{"compound": "CrB-type niobium monoboride", "system": "under uniaxial strain of +1% in the [010] direction", "method": "r2SCAN", "D(E) averaged from about 0.2 eV below to about 0.2 eV above EF [states/eV per atom]": 0.234, "mean Fermi speed [10⁵ m/s]": 6.076, "direction-averaged Drude plasma frequency [eV]": 4.879, "orientationally averaged ρλ figure of merit [10⁻¹⁶ Ω m²]": 14.26, "strain energy per atom [meV/atom]": 1.705, "uniaxial stress σ (positive in tension) [GPa]": 4.718}
{"compound": "perovskite AlTi3C", "system": "-0.75% (001) biaxial strain", "method": "r2SCAN+rVV10", "D(E) averaged from about 0.2 eV below to about 0.2 eV above EF [states/eV per atom]": 0.550, "strain energy per atom [meV/atom]": 1.996, "average in-plane normal stress (+ tensile, − compressive) [GPa]": -3.007}
{"compound": "Ta2Si", "space_group": "I4/mcm", "system": "at 16 GPa", "method": "LDA", "D(E) averaged from about 0.2 eV below to about 0.2 eV above EF [states/eV per atom]": 0.538}
{"compound": "germanium", "method": "RPBE", "remark": "doubtful", "D(E) averaged from about 0.2 eV below to about 0.2 eV above EF [states/eV per atom]": 0.027}
{"compound": "rock-salt lutetium monosulfide", "space_group": "No. 225", "method": "PBEsol", "D(E) averaged from about 0.2 eV below to about 0.2 eV above EF [states/eV per atom]": 0.404, "mean Fermi speed [10⁵ m/s]": 9.639, "direction-averaged Drude plasma frequency [eV]": 7.418, "orientationally averaged ρλ figure of merit [10⁻¹⁶ Ω m²]": 9.194}
{"compound": "alpha-nickel monosulfide", "method": "LDA", "D(E) averaged from about 0.2 eV below to about 0.2 eV above EF [states/eV per atom]": 0.605, "mean Fermi speed [10⁵ m/s]": 3.714}
{"compound": "B2 CuPd", "system": "+3% (110) biaxial strain", "method": "PBE", "remark": "doubtful", "D(E) averaged from about 0.2 eV below to about 0.2 eV above EF [states/eV per atom]": 0.667, "average in-plane normal stress (+ tensile, − compressive) [GPa]": 6.475}
{"compound": "gamma-CuTi-type AgTi", "system": "+1.5% (001) biaxial strain", "method": "PBEsol", "D(E) averaged from about 0.2 eV below to about 0.2 eV above EF [states/eV per atom]": 0.431, "direction-averaged Drude plasma frequency [eV]": 4.175, "unscreened plasma energy in the basal plane [eV]": 4.606, "Drude ħω_p (c-axis component) [eV]": 3.139, "orientationally averaged ρλ figure of merit [10⁻¹⁶ Ω m²]": 19.33, "ab-plane ρ × λ [10⁻¹⁶ Ω m²]": 16.72}
{"compound": "NiAs-type CuSn", "system": "-1.2% (0001) biaxial strain", "method": "PBE", "D(E) averaged from about 0.2 eV below to about 0.2 eV above EF [states/eV per atom]": 0.336, "mean Fermi speed [10⁵ m/s]": 10.99, "strain energy per atom [meV/atom]": 3.065, "average in-plane normal stress (+ tensile, − compressive) [GPa]": -1.936}
{"compound": "hexagonal nickel monoantimonide", "method": "PBE", "D(E) averaged from about 0.2 eV below to about 0.2 eV above EF [states/eV per atom]": 0.542, "mean Fermi speed [10⁵ m/s]": 5.935}
{"compound": "AlTa", "space_group": "No. 123", "method": "PBEsol", "D(E) averaged from about 0.2 eV below to about 0.2 eV above EF [states/eV per atom]": 0.382, "mean Fermi speed [10⁵ m/s]": 6.036, "direction-averaged Drude plasma frequency [eV]": 5.430, "unscreened plasma energy in the basal plane [eV]": 4.756, "Drude ħω_p (c-axis component) [eV]": 6.574, "orientationally averaged ρλ figure of merit [10⁻¹⁶ Ω m²]": 12.56}
{"compound": "TiTaNbAl5", "space_group": "P4/mmm", "method": "optB86b-vdW", "D(E) averaged from about 0.2 eV below to about 0.2 eV above EF [states/eV per atom]": 0.361}
{"compound": "RuO2", "space_group": "P42/mnm", "system": "+1% biaxial strain in the (001) plane", "method": "LDA", "D(E) averaged from about 0.2 eV below to about 0.2 eV above EF [states/eV per atom]": 0.601, "strain energy per atom [meV/atom]": 2.495, "average in-plane normal stress (+ tensile, − compressive) [GPa]": 4.288}
{"compound": "In2LiAgPt4", "space_group": "No. 123", "system": "lattice parameters set to Pt4AgCuIn2 values", "method": "PW91", "D(E) averaged from about 0.2 eV below to about 0.2 eV above EF [states/eV per atom]": 0.264}
{"compound": "NbW3", "space_group": "Pm-3m", "method": "r2SCAN", "D(E) averaged from about 0.2 eV below to about 0.2 eV above EF [states/eV per atom]": 1.381, "mean Fermi speed [10⁵ m/s]": 3.530}
{"compound": "Hf2Ge", "space_group": "No. 140", "system": "P = 3 GPa", "method": "PBEsol", "D(E) averaged from about 0.2 eV below to about 0.2 eV above EF [states/eV per atom]": 0.386, "direction-averaged Drude plasma frequency [eV]": 3.874, "unscreened plasma energy in the basal plane [eV]": 2.972, "Drude ħω_p (c-axis component) [eV]": 5.230, "orientationally averaged ρλ figure of merit [10⁻¹⁶ Ω m²]": 17.30, "ab-plane ρ × λ [10⁻¹⁶ Ω m²]": 26.84}
{"compound": "NiAs-type TiAs", "space_group": "P63/mmc", "method": "PBEsol", "D(E) averaged from about 0.2 eV below to about 0.2 eV above EF [states/eV per atom]": 0.799, "mean Fermi speed [10⁵ m/s]": 3.021, "Voigt–Reuss–Hill shear modulus [GPa]": 68.71, "Hill-averaged Young's modulus [GPa]": 174.6, "elastic tensor component C11 [GPa]": 176.9, "elastic tensor component C12 [GPa]": 72.20}
{"compound": "rock-salt lanthanum monoantimonide", "space_group": "No. 225", "method": "MS2", "D(E) averaged from about 0.2 eV below to about 0.2 eV above EF [states/eV per atom]": 0.127}
{"compound": "ZnBa", "space_group": "No. 221", "system": "lattice parameters set to BaCd values", "method": "revPBE+D3(BJ)", "D(E) averaged from about 0.2 eV below to about 0.2 eV above EF [states/eV per atom]": 0.792, "mean Fermi speed [10⁵ m/s]": 5.789}
{"compound": "gold", "space_group": "No. 139", "method": "WC", "D(E) averaged from about 0.2 eV below to about 0.2 eV above EF [states/eV per atom]": 0.284, "mean Fermi speed [10⁵ m/s]": 13.44, "direction-averaged Drude plasma frequency [eV]": 8.927, "unscreened plasma energy in the basal plane [eV]": 8.939, "Drude ħω_p (c-axis component) [eV]": 8.904, "orientationally averaged ρλ figure of merit [10⁻¹⁶ Ω m²]": 8.398, "experiment": "Au (Fm-3m): plasma energy = 8.45 eV (Drude fit to optical data), plasma energy = 8.9 eV (Drude fit with constant interband permittivity), plasma energy = 8.7 eV"}
{"compound": "AlB2-type niobium diboride", "system": "P = 4 GPa", "method": "PBEsol", "D(E) averaged from about 0.2 eV below to about 0.2 eV above EF [states/eV per atom]": 0.330, "mean Fermi speed [10⁵ m/s]": 8.402, "Voigt–Reuss–Hill shear modulus [GPa]": 228.7, "Hill-averaged Young's modulus [GPa]": 553.7, "elastic tensor component C11 [GPa]": 645.1, "elastic tensor component C12 [GPa]": 132.6, "experiment": "NbB2 (P6/mmm) at ambient pressure: Young's modulus = 630 GPa"}
{"compound": "W2TaN3", "space_group": "No. 187", "method": "r2SCAN", "D(E) averaged from about 0.2 eV below to about 0.2 eV above EF [states/eV per atom]": 0.402}
{"compound": "RuOsB4", "space_group": "No. 25", "system": "(001) plane strained biaxially by +2%, remaining dimensions unchanged", "method": "PBEsol", "D(E) averaged from about 0.2 eV below to about 0.2 eV above EF [states/eV per atom]": 0.216, "strain energy per atom [meV/atom]": 15.62, "average in-plane normal stress (+ tensile, − compressive) [GPa]": 13.35}
{"compound": "infinite-layer CuCaO2", "method": "PBE+D3(BJ)", "D(E) averaged from about 0.2 eV below to about 0.2 eV above EF [states/eV per atom]": 0.180, "mean Fermi speed [10⁵ m/s]": 6.570}
{"compound": "WC-type molybdenum monophosphide", "system": "P = 4 GPa", "method": "PBEsol", "D(E) averaged from about 0.2 eV below to about 0.2 eV above EF [states/eV per atom]": 0.371, "mean Fermi speed [10⁵ m/s]": 6.467, "direction-averaged Drude plasma frequency [eV]": 5.649, "unscreened plasma energy in the basal plane [eV]": 5.342, "Drude ħω_p (c-axis component) [eV]": 6.216, "orientationally averaged ρλ figure of merit [10⁻¹⁶ Ω m²]": 10.94}
{"compound": "In2Ni3S2 shandite", "method": "PBE", "D(E) averaged from about 0.2 eV below to about 0.2 eV above EF [states/eV per atom]": 0.491}
{"compound": "antifluorite Mg2Sn", "space_group": "Fm-3m", "method": "WC+SOC", "remark": "doubtful", "D(E) averaged from about 0.2 eV below to about 0.2 eV above EF [states/eV per atom]": 0.088}
{"compound": "hexagonal close-packed yttrium", "system": "P = 1 GPa", "method": "PBEsol", "D(E) averaged from about 0.2 eV below to about 0.2 eV above EF [states/eV per atom]": 1.925, "mean Fermi speed [10⁵ m/s]": 2.598, "Voigt–Reuss–Hill shear modulus [GPa]": 26.80, "Hill-averaged Young's modulus [GPa]": 67.04, "elastic tensor component C11 [GPa]": 78.61, "elastic tensor component C12 [GPa]": 25.16, "experiment": "Y (P63/mmc) at ambient pressure: shear modulus = 25.6 GPa (298 K); Y (hcp, P63/mmc) at ambient pressure: Young's modulus = 63.6 GPa, C12 = 28.5 GPa (single crystal, 350 K); Y (hexagonal, P63/mmc) at ambient pressure: C11 = 77.9 GPa (single crystal, 298 K, adiabatic)"}
{"compound": "W3Ti", "space_group": "No. 65", "method": "PBE", "D(E) averaged from about 0.2 eV below to about 0.2 eV above EF [states/eV per atom]": 0.763, "mean Fermi speed [10⁵ m/s]": 4.741}
{"compound": "AgTa3", "space_group": "No. 221", "method": "PBEsol", "D(E) averaged from about 0.2 eV below to about 0.2 eV above EF [states/eV per atom]": 1.157, "mean Fermi speed [10⁵ m/s]": 3.788, "direction-averaged Drude plasma frequency [eV]": 5.869, "orientationally averaged ρλ figure of merit [10⁻¹⁶ Ω m²]": 6.635}
{"compound": "Ti", "space_group": "Fm-3m", "system": "-0.8% biaxial strain in the (111) plane", "method": "r2SCAN", "D(E) averaged from about 0.2 eV below to about 0.2 eV above EF [states/eV per atom]": 1.551, "mean Fermi speed [10⁵ m/s]": 3.524, "direction-averaged Drude plasma frequency [eV]": 5.720, "unscreened plasma energy in the basal plane [eV]": 5.702, "Drude ħω_p (c-axis component) [eV]": 5.757, "orientationally averaged ρλ figure of merit [10⁻¹⁶ Ω m²]": 5.832, "experiment": "unstrained Ti (P63/mmc): plasma energy = 2.52 eV (Drude fit by eye to infrared optical constants)"}
{"compound": "molybdenum", "method": "r2SCAN", "D(E) averaged from about 0.2 eV below to about 0.2 eV above EF [states/eV per atom]": 0.565, "mean Fermi speed [10⁵ m/s]": 8.282, "direction-averaged Drude plasma frequency [eV]": 8.673, "orientationally averaged ρλ figure of merit [10⁻¹⁶ Ω m²]": 6.240, "experiment": "plasma energy = 5.78 eV (from infrared Drude fit, optical); Mo (Im-3m): product of resistivity and mean free path = 7.7 10⁻¹⁶ Ω m² (film, 295 K, by Fuchs' model, Fuchs-Sondheimer fit of resistivity against thickness)"}